We ran r2SCAN on HfCr3Al2C2 (hafnium chromium aluminum carbide) in P3m1 and found that its average volume per atom is 12.2 Å^3/atom. We ran r2SCANh on Ag15Ba16Sb15PH in Amm2 and found that its average volume per atom is 31.5 Å^3/atom. We ran r2SCAN on WRh8 in I4/mmm and found that its average volume per atom is 13.9 Å^3/atom. We ran HSE06+D3 on W3Se5S in Cmc21 and found that its average volume per atom is 18.6 Å^3/atom. We ran r2SCAN on BaScF6 (barium scandium fluoride) in R-3m and found that its average volume per atom is 15.1 Å^3/atom. We ran r2SCAN+rVV10 on Tl3AsSeS2 in Cm and found that its average volume per atom is 27.4 Å^3/atom. When Al4In2AsSb5 in P3m1 is calculated with HSE06, the average volume per atom is 30.0 Å^3/atom. We ran r2SCAN+rVV10 on C10H18N4O6 in P-1 and found that its average volume per atom is 8.2 Å^3/atom. We ran r2SCAN on cubic quadruple perovskite Mn7NdO12 and found that its average volume per atom is 10.3 Å^3/atom. When Fe3Au4 intermetallic in I4/mmm is calculated with r2SCAN, the average volume per atom is 15.4 Å^3/atom. When AgInSe2 (silver indium selenide) in Fdd2 is calculated with PBEsol, the average volume per atom is 27.3 Å^3/atom. Experimentally, AgInSe2 (I-42d) has a volume of 27.27 Å³/atom (diffraction). We ran MACE-MPA-0 (machine-learned potential) on NaLaSn2O6 in P4/mmm and found that its average volume per atom is 13.6 Å^3/atom.